DFT results

DFT-r2SCAN predicts that Fe2VGa [Fm-3m] has a Bader partial charge averaged over Fe sites of -0.34 e, a Bader partial charge averaged over V sites of 0.85 e and a Bader partial charge averaged over Ga sites of -0.18 e.
Measurements on BaO5Si2 (Pnma) find a density of 3.73 g/cm³ (given as specific gravity). DFT-r2SCAN gives BaO5Si2 [Pnma] an E_above_hull of 94 meV/atom, a cohesive energy (E_coh) of 6.28 eV/atom and a crystal density of 3.59 g/cm3.
DFT-r2SCAN predicts that AgAlPdSc [F-43m] has a DOS at the Fermi level of 0.50 per eV per atom.
r²SCAN+rVV10 predicts that the 57Fe Mössbauer parameters of FeGaRb2Se4 [Fddd] has a Fe Mössbauer isomer shift with respect to α-iron of 0.27 mm/s, a ΔEQ(Fe) of -0.16 mm/s, an electric field gradient Vzz at Fe of -0.86 ×10²¹ V/m², a ηQ(Fe) of 0.90 and a Fe spin moment within the atomic sphere of 3.59 μB.
DFT-r2SCAN predicts that Ba2GaGe3Pt4 [P-4m2] has an ε1 at 633 nm of -7.6 and an imaginary relative permittivity (2nk) at 633 nm of 14.
DFT-r2SCAN gives Zr on the Sn site in ZnSnO3 glass (mean over sites) (remark: the same calculation in HSE06 failed its lab check; a learned potential made the glass) an E(1+/0) - E_VBM of -0.16 eV.
r²SCAN with HSE06 band edges gives O on the N site in pyrite-type GeN2 a ZPL position for electron capture by a center of charge 0 of 2.52 eV, a relaxation energy E_rel (electron capture, initial charge 0) of 1.06 eV, a mean phonon energy ħω for electron capture at q = 0 of 72 meV, a Huang–Rhys factor S (lower bound, electron capture, q = 0) of 14.7, a configuration-coordinate crossing-point barrier for electron capture by the 0 charge state of 0.51 eV and a peak photon energy emitted if electron capture by the 0 charge state is radiative of 1.47 eV.
r²SCAN+U predicts that Mn3NbO24P6 [R3] has a μ0M of 0.055 T and a DOS spin polarization at EF of 94 %.
r²SCAN+rVV10 predicts that Ca5PoSe4 [I4/m] has an E_above_hull of 36 meV/atom, a cohesive energy (E_coh) of 4.59 eV/atom, a crystal density of 4.38 g/cm3 and an E_form (SOC) of -2.136 eV/atom.
DFT-r2SCAN gives GaMo6Sb [Pm-3] an electron-phonon coupling parameter of 0.426 and an electronic mean free path at T = 300 K of 6.506 nm.
DFT-r2SCAN predicts that Mg2Na3S6U [C2/m] has a me* along b of 4.9 m₀ and an electron effective mass me* along the a direction of 5.5 m₀.
r²SCAN+rVV10 gives amorphous Ge36Te64 (remark: a learned potential made the glass; its conductivities tend to be high) a Cahill-Pohl lower limit to the thermal conductivity at 300 K of 0.26 W/m·K, a Cahill–Pohl κ_min(T → ∞) of 0.27 W/m·K, a speed of sound (longitudinal) of 2.36 km/s and a transverse sound velocity vt of 1.30 km/s.
In experiments on Sb2S3 (Pnma), the volume is 24.41 Å³/atom (diffraction). HSE06+D3 predicts that Sb2S3 [Fd-3m] has an atomic volume of 30 Å³/atom.
DFT-HSE06 predicts that Mo3N2W [Pmm2] has a min. optical phonon freq. at Γ (imag. as negative) of 138.1 cm⁻¹.
DFT-r2SCAN predicts that B2HfMn2 [I4/mmm] has a Hf 5d projected DOS at the Fermi level (states/eV per Hf atom) of 0.36, a Mn 3d projected DOS at the Fermi level (states/eV per Mn atom) of 0.92 and a B 2p projected DOS at the Fermi level (states/eV per B atom) of 0.10.
r²SCAN+rVV10 gives I41/amd ZrSiO4(100) on Fm-3m TaC(100) (remark: this method missed its lab check) a film ε∞,zz (z along the surface normal) of 3.83.